First-principles data

[r2SCAN meta-GGA] rhombohedral LaScAl4 (#166): wavelength of the dip in R(λ) = 460 nm, reflectance at the local minimum of the reflection spectrum = 55 %
[HSE06 hybrid DFT] chalcopyrite CuBS2, +0.75% biaxial strain in the (100) plane: theoretical E_g = 2.84 eV [experiment: unstrained CuBS2 (I-42d): band gap = 3.61 eV (powder, UV-Vis diffuse reflectance)]
[r2SCAN+rVV10 shifted to the HSE06 gap] Rb2TaSBr5 (I4mm): index of refraction at 589 nm for light polarized perpendicular to the c-axis = 2.10, index of refraction along c at a wavelength of 589 nm = 2.20
[r2SCAN meta-GGA] rhombohedral Pd3Cd2In2 (#166): Fermi-level density of states = 0.29 per eV per atom
[GGA-PBEsol] Ti4OsBi2 (I4/mcm): cell volume per atom = 19.7 Å³/atom
[GGA-PBEsol] B2NSb, nanosheet, +2.25% biaxial strain in its plane: VBM depth below vacuum = 4.58 eV
[r2SCAN+D3(BJ)] HP1-SiS2: theoretical E_g = 3.41 eV
[r2SCAN meta-GGA] orthorhombic CuAu6In (#38): interband ε_2 at 0.5 eV = 112, interband ε_2 at 0.75 eV = 36, interband ε_2 at 1 eV = 15, interband ε_2 at 1.25 eV = 7.7, interband ε_2 at 1.5 eV = 5.7, interband ε_2 at 2 eV = 7.0
[r2SCAN meta-GGA] rhombohedral Ca5Al9 (#166): Fermi-level density of states = 0.45 per eV per atom
[r2SCAN+rVV10] LaPd3(110)/NbSb2(001): work of separation = 2.81 J m⁻², shortest nearest-neighbor distance across the interface = 2.46 Å, contact potential = 0.49 eV
[r2SCAN+rVV10] Fm-3m BaF2(111) on R-3m GeSb2Te4(0001): work of separation = 0.30 J m⁻², shortest nearest-neighbor distance across the interface = 3.49 Å, interface dipole = 0.08 eV
[r2SCAN meta-GGA] ZnScRhO4 (Imma): per-axis u_rms of O at T = 0 K = 5.1 pm, per-axis u_rms of O at T = 300 K = 7.1 pm, per-axis u_rms of Sc at T = 0 K = 4.2 pm, per-axis u_rms of Sc at T = 300 K = 7.0 pm, per-axis u_rms of Zn at T = 0 K = 4.0 pm, per-axis u_rms of Zn at T = 300 K = 7.4 pm
[SevenNet-l3i5 (machine-learned potential)] orthorhombic Cu2ZnGeTe4 (#42): relative energy E_rel (reference: I-4 ordering) = -1.018 meV/atom
[r2SCAN meta-GGA] orthorhombic Ba4PtZn3 (#25): Fermi-level density of states = 0.87 per eV per atom
[r2SCAN + SOC] monoclinic C7H5ClN2O (#14): SOC-induced valence-band spin splitting = 0.00 meV, valence-band linear Rashba/Dresselhaus spin-splitting coefficient = 0.00 eV Å, energy separation of the spin-split conduction bands = 0.00 meV, SOC-induced spin-splitting parameter α (conduction band) = 0.00 eV Å
[r2SCAN meta-GGA] triclinic Ag2Te4O11 (010) (#2), terminated by 2 O over O, from the bulk band edges: VBM depth below vacuum = 6.30 eV